Computed values

Nb$_2$AsP [C2, monoclinic], Si$_{\mathrm{P}}$ defect (site 2 of 2), substitution level 1/9 by LDA (remark: doubtful: it includes the strain energy of another functional's geometry) -> substitution energy E$_{sub}$ 1.44 eV
Hf3WSe5Te3 [P3m1] by MN15-L -> electronic DOS in a window of about ±0.4 eV centered on the Fermi energy 0.291 states/eV per atom
YFe7Co5 [Imm2] by r2SCAN -> electric field gradient V$_{zz}$ at Y 0.08 ×10²¹ V/m², EFG asymmetry parameter η at the Y site 0.61
Ba3SrMg4F16 [Cm] by r2SCAN -> cell volume per atom 14.2 Å³/atom
AgIn$_5$S$_8$ [P$\bar{4}$2m, tetragonal] by r2SCAN and r2SCAN+rVV10 -> highest LO frequency of the IR-active modes 358 1/cm
Cs$_2$CuMnCl$_6$ [P4/nmm, tetragonal], calculated at 300 K by r2SCAN+U+rVV10 -> intragranular κ$_{lat}$ along the a axis (grain size 100 nm) 0.87 W/(m K), b-axis lattice thermal conductivity of a single 100 nm grain 0.87 W/(m K), grain-interior phonon thermal conductivity parallel to c at 100 nm grain size 0.49 W/(m K)
YCrWO$_6$ [P$\bar{3}$1c, trigonal] by r2SCAN+U -> avg. spin mag. moment per Cr (own + induced) 3 Bohr magnetons
ZrMo$_3$S$_8$ [P$\bar{6}$m2, hexagonal], In$_{\mathrm{Mo}}$ defect (site 2 of 2), substitution level 1/9 by GFN1-xTB (tight binding) -> electronic DOS in a window of about ±0.4 eV centered on the Fermi energy 0.290 states/eV per atom
NaSrTlSn [F$\bar{4}$3m, cubic] by r2SCAN -> electron effective mass m$_n$* (density of states) 0.95 m_0, conduction-band effective DOS at room temperature 2.3e+19 per cm³, energy distance from the lowest conduction band to the next 0.42 eV, effective mass of holes 0.14 m_0, effective hole mass for density of states calculations 1.6 m_0, valence band effective density of states N$_v$ at room temperature 5.1e+19 per cm³
V$_5$Rh$_3$(110) [P$\bar{4}$m2, tetragonal] by r2SCAN -> work function Φ 4.16 eV
VFe$_4$Au [F$\bar{4}$3m, cubic] by r2SCAN -> occupation n_3d per V atom 3.9, occupied V 3d band center relative to the Fermi level -1.82 eV, occupation n_3d per Fe atom 6.8, occupied Fe 3d band center relative to the Fermi level -2.61 eV, occupation n_5d per Au atom 9.6, occupied Au 5d band center relative to the Fermi level -5.33 eV
alpha-AgAlO$_2$, under 3 GPa pressure by vdW-DF -> cell volume per atom 11.6 Å³/atom; vs measured: AgAlO2 (P63/mmc) at ambient pressure: volume 11.09 Å³/atom (diffraction)
PtTeO4 [C2/c] by r2SCAN -> elastic shear modulus 19 GPa, E 49 GPa
K$_2$CrWN$_4$ [P1, triclinic] by r2SCAN -> m$_e$* at 17° from b 0.68 m_0, effective mass of electrons at an angle of 3° to the crystallographic a axis 0.95 m_0, electron effective mass in a direction tilted 17 degrees from the perpendicular to the ab plane 1.9 m_0
C$_6$H$_{20}$Cl$_2$N$_4$O$_4$S [C2/c, monoclinic] by r2SCAN+rVV10 -> electric field gradient V$_{zz}$ at S -1.07 ×10²¹ V/m², EFG asymmetry parameter η at the S site 0.73, S NQCC (absolute value) 1.80 MHz, max. NQR freq. (S) 0.977 MHz, electric field gradient V$_{zz}$ at Cl 35.6 ×10²¹ V/m², EFG asymmetry parameter η at the Cl site 0.09
Sr$_3$Ca$_3$SnS$_8$ [R$\bar{3}$m, rhombohedral], mobile electrons by r2SCAN with spin–orbit coupling -> peak τ-scaled power factor σS²/τ at room temperature 2.5 ×10¹⁰ W/(m K² s), peak τ-scaled power factor σS²/τ at 600 K 6.7 ×10¹⁰ W/(m K² s), peak τ-scaled power factor σS²/τ at 900 K 12 ×10¹⁰ W/(m K² s)
GaAl$_3$Sb$_4$ [Pmm2, orthorhombic], V$_{\mathrm{Al}}$[0] defect (site 1 of 2), supercell size: 32 atoms by PBEsol+D3(BJ) (remark: doubtful: the moment doesn't fit the electron count, so bands are partly filled on this k-mesh) -> total spin magnetic moment of the cell 1.792 Bohr magnetons, largest single-site spin moment (m$_{max}$) 0.125 Bohr magnetons
KLiTe [P$\bar{6}$m2, hexagonal] by WC -> min. optical phonon freq. at Γ (imag. as negative) 93.90 1/cm
La2Rh4NiPdB2 [I4/mmm] by PBEsol+SOC -> theoretical electronic band gap 0.00 eV
NaLiSn2Br6 [R3] by r2SCAN+rVV10 -> theoretical direct gap E$_g$^dir 3.04 eV, theoretical band gap with SOC 2.77 eV
WPt$_9$Al$_2$ [P4/mmm, tetragonal] by r2SCAN (remark: metallic, and in good metals electrons carry most of the heat) -> K/μ 2.58, speed of sound (longitudinal) 4.58 km s⁻¹, transverse speed of sound 2.31 km s⁻¹, average elastic wave velocity v$_m$ 2.60 km s⁻¹, θ$_D$ 314 K, lower limit of lattice thermal conductivity 0.84 W/(m K)
LiGaW$_2$O$_8$ [P2/c, monoclinic], H$_{\mathrm{i}}$ defect by r2SCAN with HSE06 band edges (remark: further charges may be stable) -> number of unpaired electrons (q = +1) 0.00, number of unpaired electrons (q = 0) 1
Cs$_2$LiGaAs$_2$ [Ibam, orthorhombic] by r2SCAN+rVV10 shifted to the HSE06 gap -> refractive index along the a axis at 589 nm 3.21, refractive index for 589 nm light polarised parallel to the b-axis 2.94, n (E ∥ c, λ = 589 nm) 3.40
Pd$_2$CuAl$_3$(101) [P4/mmm, tetragonal], 8.6 Å thin film by rev-vdW-DF2 -> theoretical electronic band gap 0.00 eV
CoSi$_3$ [Im$\bar{3}$, cubic] by r2SCAN -> net magnetic moment μ 0.09 Bohr magnetons per atom
Sr$_2$VO$_3$(PO$_4$) [Cm, monoclinic] by r2SCAN -> second-order elastic constant C$_{44}$ 39.2 GPa, second-order elastic constant C$_{55}$ 46.0 GPa, second-order elastic constant C$_{66}$ 21.8 GPa, second-order elastic constant C$_{15}$ -15.5 GPa, second-order elastic constant C$_{25}$ 25.7 GPa, second-order elastic constant C$_{35}$ 5.0 GPa
SrMg$_2$AuZn [I4mm, tetragonal] by r2SCAN -> NN Au–Zn separation 2.61 angstrom, NN Mg–Au separation 2.77 angstrom, NN Sr–Zn separation 3.39 angstrom
CaZn$_2$TeO$_6$ [R3, rhombohedral] by r2SCAN (remark: without LO-TO splitting) -> highest optical phonon frequency at Γ 718 1/cm
Ra₂CeAg₅S₆ [C2/m] by r2SCAN -> formation energy per atom -1.22 eV/atom
Zr$_3$Fe$_5$Co$_3$Al [R3m, rhombohedral] by r2SCAN -> Drude plasma frequency 2.62 eV, r.m.s. Fermi speed 2.26 ×10⁵ m/s, resistivity–mean free path product (ρλ) 19.6 ×10⁻¹⁶ Ω m², minimum unscreened plasma frequency 2.61 eV, maximum plasma frequency 2.65 eV, electrical resistivity times electron mean free path (ρ·λ) for transport along the best axis 19.6 ×10⁻¹⁶ Ω m²
calcium titanate-type MgAl$_2$O$_4$, Li$_{\mathrm{Mg}}$ defect by r2SCAN with HSE06 band edges (remark: further charges may be stable) -> zero-phonon line (ZPL) for electron capture at q = 0 5.50 eV, Franck–Condon relaxation energy on electron trapping by the 0 charge state 1.48 eV, average phonon energy ⟨ħω⟩ for electron trapping at a defect of charge 0 74 meV, lower bound to the Huang-Rhys S factor for electron capture at a centre in charge state 0 20.1, classical activation energy for non-radiative electron capture by a centre of charge 0 2.71 eV, PL peak position for radiative electron capture by the 0 charge state 4.01 eV
Mg$_4$AuIn$_3$ [P4/mmm, tetragonal] by r2SCAN -> cell volume per atom 21.5 Å³/atom